r2SCAN meta-GGA gives AlGeNi4 (Pmc21) a nearest-neighbour Ni–Ge distance of 2.35 Å and a nearest-neighbour Ni–Al distance of 2.39 Å. r2SCAN meta-GGA gives B6Ce5Fe2 (R-3m) a saturation magnetisation μ_0M_s of 0.049 T and a spin polarization at the Fermi level of -3 %. DFT-LDA gives Al3P2As (Imm2) (+0.8% biaxial strain in the (001) plane) a V/N of 21 Å^3/atom. vdW-DF2 predicts that S4SrW (I41/a) has a minimum optical phonon frequency ω_min at the Γ point (imaginary modes negative) of 34.58 cm-1. PBEsol+D3(BJ) predicts that Br14C22 (C2/m) has a theoretical energy gap of 1.8 eV. HSE06 hybrid DFT gives an aluminum dopant on a silicon site in low clinoenstatite MgO3Si (site multiplicity 4, Wyckoff letter e, coordinates 0.05 0.16 0.82) a zero-phonon line for electron capture in charge state 0 of 5.39 eV, a lattice relaxation energy for electron capture by the 0 charge state of 1.49 eV, an average phonon energy for electron capture in charge state 0 of 74 meV, a lower-bound estimate of the Huang–Rhys parameter S for electron trapping in charge state 0 of 20.2, a classical barrier height Eb for radiationless electron capture at defect charge 0 of 2.54 eV and a vertical emission energy for radiative electron capture by the 0 state of 3.89 eV. optB88-vdW predicts that Al2BaO4 (P6322) (shear strain of +1.8% between the [1-100] and [0001] directions) has a theoretical smallest valence-to-conduction band gap at the same k-point of 4.138 eV. In the lab, Al2BaO4 (P63) shows an optical gap of 6.5 eV (roughly, at 10 K, by ultraviolet excitation spectroscopy, on a powder). GGA-PBEsol predicts that BiF16La2Rb4Sb (1 0 -1) (P1) has a γ_surf of 0.4 J/m2. GGA-PBEsol predicts that wolframite-type ScNbO4 (P2/c) has a theoretical energy gap of 3.5 eV. When it is measured, the band gap is 4.8 eV (monoclinic wolframite-type, powder, UV-vis diffuse reflectance). HSE06 hybrid DFT gives Br2ClInSn (Imm2) a theoretical lowest direct bandgap of 1.09 eV. r2SCAN meta-GGA gives BaMgSi2 (Pnma) a n(Ba 5p) per atom summed over filled states of 6.0, an occupied Ba 5p band centre relative to EF of -13.71 eV, a n(Si 3p) per atom summed over filled states of 3.6 and an occupied Si 3p band centre relative to EF of -2.86 eV. r2SCAN with HSE06 band edges predicts that a HfRu/SiGe (001) Schottky contact (remark: this method failed its lab check) has an electron Schottky barrier of 0.59 eV and a hole Schottky barrier of 0.44 eV. r2SCAN meta-GGA gives Cu3O7Sr2Y (Pmmm) (remark: metallic, and in good metals electrons carry most of the heat) a bulk-to-shear modulus ratio of 2.26, a compressional wave velocity of 6.18 km/s, a transverse speed of sound of 3.26 km/s, a mean sound velocity vm of 3.64 km/s, a Debye temperature θD of 468 K and a minimum lattice thermal conductivity κ_min of 1.3 W/m·K. r2SCAN meta-GGA gives CeLaLi2S4 (P2/m) an effective electron mass along a* of 0.74 m0, an effective electron mass in the b direction of 0.97 m0 and an electron effective mass along [001] of 1.0 m0. r2SCAN meta-GGA gives K3S4W (0 1 1) (Pnma) a γ_surf of 0.2 J/m2. LAK predicts that Al2NiRu2 (I4mm) has a theoretical energy gap of 0.0 eV. r2SCAN+rVV10 gives CeMgS3Tl (Pnma) a convex hull distance ΔE_hull of 56 meV/atom, a cohesive energy of the solid of 4.59 eV per atom, a ρ of 5.22 g/cm^3 and a formation energy with SOC of -1.601 eV per atom. r2SCAN meta-GGA gives LaRu6Sc5 (Immm) a color coordinate L* of 74, a redness (a*) of -1, a yellowness (b*) of 6 and a chroma (C*ab) of 6. r2SCAN meta-GGA gives GaMnZr2 (P4/mmm) a n(Ga 4p) per atom summed over filled states of 2.3 and an occupied Ga 4p band centre relative to EF of -2.63 eV. r2SCAN meta-GGA predicts that Bi2LaRh (P4/nmm) has a T_MFA of 235 K, a TCW of 235 K and a spin wave (SW) bandwidth WSW of 522 meV. r2SCAN meta-GGA predicts that Bi2FeHf2Pt (I-42d) has a modulus of rigidity of 58.2 GPa, an elastic modulus (E) of 153 GPa, a Poisson's ratio of 0.31, a ρ of 13.5 g/cm^3, a bulk modulus −V(∂P/∂V) of 135 GPa and a universal anisotropic index of 0.09. HSE06 hybrid DFT predicts that a germanium vacancy in high-temperature GeSe2 (site multiplicity 4, Wyckoff letter e, coordinates 0.17 0.15 0.28) (remark: further charges may be stable) has a charge-state transition level (2+/0) referenced to the VBM of 0.16 eV, a charge-state transition level (2+/0) under the CBM of 2.35 eV, a charge-state transition level (0/2−) referenced to the VBM of 2.19 eV and a charge-state transition level (0/2−) under the CBM of 0.33 eV. CHGNet 0.3.0 (machine-learned potential) predicts that NTi (R3m) has a V/N of 10 Å^3/atom. Experimentally, NTi (Fm-3m) has a volume of 9.49 Å³/atom (diffraction). r2SCAN meta-GGA predicts that OSc6 (0001) (P-31m) (outermost layer half a layer of O, subsurface 3 Sc) has a vacuum work function of 3.7 eV. GW (G₀W₀@HSE06) predicts that chalcopyrite CuGaS2 ((001) in-plane biaxial strain of +1.5%, no out-of-plane cell relaxation) has a theoretical smallest valence-to-conduction band gap at the same k-point of 1.993 eV. Experimentally, unstrained CuGaS2 (chalcopyrite, I-42d) has a band gap of 2.43 eV (direct). r2SCAN meta-GGA gives AlLaO3 (I-4) a V/N of 14 Å^3/atom. In experiments on AlLaO3 (Pm-3m), the volume is 11.08 Å³/atom (diffraction). r2SCAN meta-GGA predicts that Ir2NiSi (0 0 1) (I4/mcm) (outermost layer 2 Ir, subsurface NiSi and, on the other side, outermost layer NiSi, subsurface 2 Ir) has an average surface energy of the two slab faces of 2.74 J/m2 and an average of the principal surface stresses (mean of both faces, tension positive) of 3.1 N/m. r2SCAN+rVV10 predicts that K4Y3MnTe8 (R-3m) has a nearest-neighbour Mn–Te distance of 2.94 Å, a nearest-neighbour Y–Te distance of 3.08 Å and a nearest-neighbour K–Te distance of 3.44 Å. HSE06 hybrid DFT predicts that Ge6Ir4Y (I-42m) has a D(E) averaged from about 0.4 eV below to about 0.4 eV above EF of 0.220 states/eV per atom. r2SCAN meta-GGA predicts that YScAgAl (F-43m) has a reflectivity for light of wavelength 450 nm of 41 %, a reflectivity for light of wavelength 550 nm of 44 %, a reflectivity for light of wavelength 633 nm of 51 % and a reflectivity for light of wavelength 650 nm of 51 %. r2SCAN meta-GGA gives AsGeP2Sn2 (Fmm2) a modulus of rigidity of 40.4 GPa, an elastic modulus (E) of 101 GPa, a Poisson's ratio of 0.25, a ρ of 5.68 g/cm^3, a bulk modulus −V(∂P/∂V) of 65.0 GPa and a universal anisotropic index of 1.6. HSE06 hybrid DFT predicts that Ni2O16P5 (P2/c) has a theoretical energy gap of 0.2 eV.